Computed values

According to r2SCAN+rVV10, Na3Tl3PdBr8 (C2/m) has an average Bader volume per Na atom of 9.6 Å^3, an average Bader volume per Tl atom of 32.4 Å^3, an average Bader volume per Pd atom of 20.5 Å^3 and an average Bader volume per Br atom of 38.8 Å^3.

At the HSE06 hybrid DFT level, HoLa2O4Cl (#123) shows a magnetic moment per atom of 0.5 μB per atom.

At the r2SCAN with HSE06 band edges level, F on S's site in CdBeS2 (I-42d) (remark: further charges may be stable) shows a (+/−) thermodynamic transition level above the valence band edge of 2.25 eV and a (+/−) thermodynamic transition level below the conduction band edge of 1.27 eV.

According to r2SCAN meta-GGA, MnRuRhZn (#216) has a logarithmic derivative of the magnetic moment with respect to volume of 1.19 and a bulk modulus −V(∂P/∂V) of 198 GPa.

At the r2SCAN meta-GGA level, AgAsO3 (#148) shows a main component Vzz of the EFG tensor at Ag of -3.48 ×10²¹ V/m², a ηQ(Ag) of 0.00, a main component Vzz of the EFG tensor at As of 1.37 ×10²¹ V/m², a ηQ(As) of 0.00, an As NQCC (absolute value) of 10.3 MHz and a highest pure quadrupole resonance frequency of arsenic of 5.15 MHz.

According to r2SCAN+rVV10, vacancy-ordered double perovskite Rb2TiCl6 (Fm-3m) has a mean atomic volume of 27 Å³ per atom. In the lab, it shows a volume of 27.13 Å³/atom (diffraction).

According to r2SCAN+rVV10, Cd2GeCl6 (#162) has a nearest-neighbour Cd–Cl distance of 2.64 Å and a nearest-neighbour Ge–Cl distance of 2.68 Å.

According to r2SCAN meta-GGA, CaAu (#63) has a ρa(300 K) of 22 μΩ-cm, a ρb(300 K) of 19 μΩ-cm and a ρ (I ∥ c) at room temperature of 10 μΩ-cm.

According to r2SCAN+rVV10, CrB(111) on top of NaTmS2(0001) (remark: this method failed a lab check: work of separation) has an interfacial work of separation of 0.46 J/m².

At the vdW-DF2 level, Zr3O (R-3c) (+1% biaxial strain in the (11-20) plane) shows an electronic DOS in a window of about ±0.2 eV centered on the Fermi energy of 0.496 states/eV per atom, an energy difference ΔE with respect to the unstrained lattice of 2.015 meV per atom and an average of the two in-plane principal stresses (tension taken as positive) of 1.726 GPa.

According to HSE06 + SOC, electrons in Rb2ZnI4 (#11) has a maximum S²σ/τ at room temperature for abs(S) ≥ 100 μV/K of 2.6 ×10¹⁰ W/(m K² s).

According to HSE06 hybrid DFT, the Al_Sn defect in Cu2ZnSnSe3S (#1) has a (0/−) thermodynamic transition level above the valence band edge of 0.03 eV and a (0/−) thermodynamic transition level below the conduction band edge of 0.87 eV.

According to r2SCAN meta-GGA, PbCuP2O7 (P21/c) (at 300 K) has a median speed of heat-carrying phonons along the highest-κ direction of 1.3 km s⁻¹ and a median phonon scattering time for heat-carrying modes in the direction of best heat conduction of 4.6 ps.

According to r2SCAN+U+rVV10, CsRb2Cu2Cl6 (C2/m) has a Rb NQCC (absolute value) of 5.18 MHz, a highest pure quadrupole resonance frequency of rubidium of 2.63 MHz, a main component Vzz of the EFG tensor at Cu of -5.36 ×10²¹ V/m², a ηQ(Cu) of 0.47, a Cu NQCC (absolute value) of 28.5 MHz and a highest pure quadrupole resonance frequency of copper of 14.8 MHz.

At the r2SCAN meta-GGA level, Ag2PbGeCl6 (#146) (remark: without LO-TO splitting) shows an ω_max(Γ) of 265 1/cm.

According to r2SCAN meta-GGA, IrPtP (#14) has a resistivity × MFP, worst axis of 35.8 ×10⁻¹⁶ Ω m².